With r2SCAN+rVV10, we obtain for In2SbSe2 [#12] a volume per atom of 28.2 Å³/atom.

With SevenNet-0 (machine-learned potential), we obtain for Cu3AgAl4O8 [#166] a volume per atom of 10.5 Å³/atom.

Calculations on Sr2Fe2O5 [#69] with r2SCAN+U yield a volume per atom of 13.7 Å³/atom. In the lab, Sr2Fe2O5 (Ima2) shows a volume of 13.57 Å³/atom (diffraction).

Calculations on CaMg30ZnO32 [P4/mmm] with DFT (r2SCAN) yield a volume per atom of 9.5 Å³/atom.

With r2SCAN+rVV10, we obtain for SrTiF5 [C2/c] a volume per atom of 16.3 Å³/atom.

With r2SCAN+rVV10, we obtain for C10H5BrO3 [#2] a volume per atom of 10.7 Å³/atom. When C10H5BrO3 (P-1) is measured, the volume is 11.13 Å³/atom (100 K, diffraction).

With DFT (r2SCAN), we obtain for BaPdAg2In4 [#166] a volume per atom of 24.7 Å³/atom.

Calculations on LiSrAlF6 [#163] with DFT (LDA) yield a volume per atom of 12.0 Å³/atom.

Calculations on CH4 [#217] (external pressure of 1.5 GPa) with r2SCAN+D3(BJ) (remark: doubtful: two programs disagree under rVV10) yield a volume per atom of 7.6 Å³/atom.

With r2SCAN+U, we obtain for Cu3Ti2O6 [#12] a volume per atom of 12.2 Å³/atom.

With DFT (r2SCAN), we obtain for AgAlSiO4 [I-4] a volume per atom of 13.6 Å³/atom.

With DFT (r2SCAN), we obtain for Zr2ZnAl3 [#65] a volume per atom of 17.8 Å³/atom.

With r2SCAN+rVV10, we obtain for HgNbI6 [#12] a volume per atom of 38.3 Å³/atom.

Calculations on Ta3W [Immm] with DFT (r2SCAN) yield a volume per atom of 17.4 Å³/atom.

With r2SCAN+rVV10, we obtain for Sr3P [#62] a volume per atom of 38.5 Å³/atom.

Calculations on FeCo2Ni5 [#65] with SevenNet-0 (machine-learned potential) yield a volume per atom of 10.9 Å³/atom.